- C15 NbCo2 [Fd-3m], -3.6% uniaxial strain along [111], other dimensions held: r²SCAN density of states within about 0.2 eV of the Fermi energy 1.397 states/eV per atom, σ<sub>uniaxial</sub> (tensile > 0) -18.50 GPa
- MgPdPtZn [F-43m]: r²SCAN NN Mg–Pd separation 2.67 Å, NN Mg–Pt separation 2.67 Å, NN Pd–Zn separation 2.67 Å
- Cl<sub>6</sub>Cu<sub>2</sub>K<sub>2</sub>Mn [#12]: HSE theoretical direct band gap 3.63 eV
- Sc<sub>3</sub>RuC<sub>4</sub>/In<sub>2</sub>AsP(110) contact: r2SCAN with HSE06 band edges (remark: this method failed its lab check) n-type barrier height -0.55 eV, p-type barrier height 1.30 eV
- beta-O<sub>3</sub>Te: HSE theoretical minimum vertical band gap 2.940 eV
- suanite (B<sub>2</sub>Mg<sub>2</sub>O<sub>5</sub>): r²SCAN average QTAIM atomic volume of Mg 4.7 Å3, average QTAIM atomic volume of B 1.5 Å3, average QTAIM atomic volume of O 14.7 Å3
- AsScSr [#129]: r2SCAN+rVV10 ε<sub>2</sub>^inter(3 eV) 6.4, ε<sub>2</sub>^inter(5 eV) 6.4
- AgAl<sub>4</sub>Pd<sub>5</sub> [#123]: GGA-PBEsol (remark: without LO-TO splitting) highest optical phonon frequency at Γ 324 cm⁻¹
- bilayer with CaFI on top of GaS: r2SCAN+rVV10 with HSE06 band edges conduction band step from GaS to CaFI 1.74 eV
- ordered InSe<sub>0.5</sub>S<sub>0.5</sub>, 2D sheet: r²SCAN mean distance to the closest neighbouring atom 2.590 Å, out-of-plane distance between the outermost atoms 5.232 Å, lattice parameter a 3.958 Å, average nearest-neighbor distance at the 4-coordinate In site 2.642 Å
- B<sub>4</sub>Nb<sub>5</sub>Ru<sub>10</sub>Ti [#83]: r²SCAN L* 81, colour parameter a* -1, CIE 1976 b* coordinate 0.00, CIE 1976 a,b chroma 1
- inverse spinel Fe<sub>2</sub>O<sub>4</sub>Ti [#74]: GGA-PBE V/N 10.8 Å³ per atom; vs lab value: Fe2O4Ti (Fd-3m): volume 11.14 Å³/atom (diffraction)
- non-crystalline 43.1ZnO·31.8SnO<sub>2</sub>·22.6ZrO<sub>2</sub>·2.6In<sub>2</sub>O<sub>3</sub>: r2SCAN+rVV10 (remark: a learned potential made the glass; this method failed its lab check; its conductivities tend to be low) κ<sub>AF</sub>(300 K) 0.873 W/m-K, D<sub>th</sub> at room temperature 0.333 mm²/s
- UO2Cl2 [Pnma], interstitial Cl, in equilibrium with the phases into which the crystal would decompose: r2SCAN with HSE06 band edges (remark: further charges may be stable) charge-state +3 formation energy (E<sub>F</sub> at the VB maximum) 0.19 eV, charge-state +2 formation energy (E<sub>F</sub> at the VB maximum) 0.39 eV, charge-state +1 formation energy (E<sub>F</sub> at the VB maximum) 0.28 eV, charge-state 0 formation energy (E<sub>F</sub> at the VB maximum) 2.22 eV, charge-state -1 formation energy (E<sub>F</sub> at the VB maximum) 4.10 eV
- AgAlPdZr [#216]: r²SCAN plasma frequency ω<sub>p</sub> 3.92 eV, rms Fermi velocity ⟨v_F²⟩^(1/2) 5.30 ×10⁵ m/s, ρ<sub>0</sub> × λ 17.4 ×10⁻¹⁶ Ω m²
- Se<sub>5</sub>Th<sub>2</sub> [#60]: r2SCAN+rVV10 κ<sub>L</sub> along a at room temperature (BTE, r2SCAN) 1.71 W/m-K, r2SCAN lattice thermal conductivity κ<sub>L</sub> in the b direction at room temperature from the phonon Boltzmann equation 1.35 W/m-K, c-axis lattice thermal conductivity at room temperature from the Boltzmann transport equation with r2SCAN 1.66 W/m-K, Λ at κ<sub>cum</sub>/κ<sub>L</sub> = 0.5 (r2SCAN phonon BTE, 300 K) 20.8 nm, κ<sub>L</sub> (avg., isotopically pure, 300 K, r2SCAN-BTE) 1.60 W/m-K, fractional four-phonon contribution to the inverse lifetime of heat-carrying phonons at room temperature from Boltzmann transport theory at the r2SCAN level 5.8 %
- non-crystalline Zn<sub>20</sub>Sn<sub>20</sub>O<sub>60</sub>, Va<sub>O</sub> center: HSE (remark: this method failed its lab check; a learned potential made the glass; only 3 of 6 sites gave a value; often metastable) standard deviation of the (0/-2) charge transition level above the VBM across sites 0.18 eV
- HfMg<sub>6</sub>O<sub>8</sub> [#225]: r²SCAN principal component of the electric field gradient at the magnesium site 0.107 ×10²¹ V/m², electric field gradient asymmetry η at the magnesium nucleus 0.05, magnitude of C<sub>Q</sub>(Mg) 0.513 MHz, maximum magnesium nuclear quadrupole resonance (NQR) frequency 0.154 MHz, principal component of the electric field gradient at the hafnium site 0.00 ×10²¹ V/m²
- AlIn<sub>2</sub>Sb<sub>3</sub> [#12]: v2-sregTM density of states within about 0.2 eV of the Fermi energy 0.378 states/eV per atom
- alpha-As<sub>2</sub>Mg<sub>3</sub>, Li<sub>Mg</sub> center: HSE (remark: further charges may be stable) (0/-) thermodynamic transition level above the valence band edge 0.13 eV, (0/-) thermodynamic transition level below the conduction band edge 1.92 eV
- AgRh<sub>2</sub>Zn<sub>9</sub> [#123]: r²SCAN unscreened intraband plasma energy 5.98 eV, minimum principal-axis bare plasma energy ħω_p,min 4.47 eV, position of the lowest plasmon resonance 13.99 eV, −ε′/ε″ (633 nm) 0.77, fraction of incident sunlight absorbed by an opaque specimen 30 %, T<sub>lum</sub> (film thickness 10 nm) 33 %
- AgAl<sub>2</sub>Ga<sub>2</sub>Mg<sub>2</sub> [#12]: r²SCAN unscreened intraband plasma energy 6.90 eV, minimum principal-axis bare plasma energy ħω_p,min 6.09 eV, position of the lowest plasmon resonance 13.08 eV, −ε′/ε″ (633 nm) 0.64, fraction of incident sunlight absorbed by an opaque specimen 25 %, T<sub>lum</sub> (film thickness 10 nm) 15 %
- Ge<sub>6</sub>La<sub>2</sub>Mg [#12]: r²SCAN plasma frequency ω<sub>p</sub> 2.08 eV, rms Fermi velocity ⟨v_F²⟩^(1/2) 4.55 ×10⁵ m/s, ρ<sub>0</sub> × λ 56.6 ×10⁻¹⁶ Ω m², smallest principal plasma frequency 1.68 eV, largest principal plasma frequency 2.54 eV, product of bulk resistivity and mean free path (ρ<sub>0λ</sub>) along the optimal axis 40.9 ×10⁻¹⁶ Ω m²
- LiSr2TcN4 [P21/m]: r²SCAN number of 4d electrons per technetium atom in filled states 4.6, occupied Tc 4d band center relative to the valence band maximum -4.16 eV, number of 2p electrons per nitrogen atom in filled states 4.3, occupied N 2p band center relative to the valence band maximum -2.01 eV
- AsCaRb [#129]: GW (G0W0@r2SCAN) theoretical VBM–CBM gap 2.58 eV
- As<sub>2</sub>CsInMg [#12]: r2SCAN+rVV10 average QTAIM atomic volume of Cs 41.2 Å3, average QTAIM atomic volume of Mg 6.8 Å3, average QTAIM atomic volume of In 24.5 Å3, average QTAIM atomic volume of As 41.8 Å3
- RbPb3Br7 [C2/m]: r2SCAN+rVV10 electron m* at 6° relative to [101] 0.26 m_0, electron effective mass along b 0.37 m_0, electron m* at 21° relative to [10−1] 2.5 m_0
- Sc8CoAu2 [C2/m]: r2SCAN + spin-orbit coupling Co orbital moment for magnetization along the b axis 0.043 μB
- Ba<sub>3</sub>O<sub>6</sub>V [#36], Cs<sub>Ba</sub> center (7-fold site), 16.7% Cs substitution: HSEsol (remark: doubtful) theoretical maximum bandgap in the neighbourhood of the Fermi energy 2.198 eV
- Mg<sub>4</sub>Sc [#87]: r²SCAN average QTAIM atomic volume of Sc 21.4 Å3, average QTAIM atomic volume of Mg 23.4 Å3
- CoNiPd2 [P4/mmm]: r²SCAN principal component of the electric field gradient at the cobalt site 2.27 ×10²¹ V/m², electric field gradient asymmetry η at the cobalt nucleus 0.00, magnitude of C<sub>Q</sub>(Co) 23.1 MHz, maximum cobalt nuclear quadrupole resonance (NQR) frequency 4.94 MHz, principal component of the electric field gradient at the nickel site 2.92 ×10²¹ V/m², electric field gradient asymmetry η at the nickel nucleus 0.00
- K2MoO2(P2O7) [C2/c]: r²SCAN E above hull 0.0 meV/atom, cohesion energy 5.21 eV atom⁻¹, theoretical density 2.99 g/cm³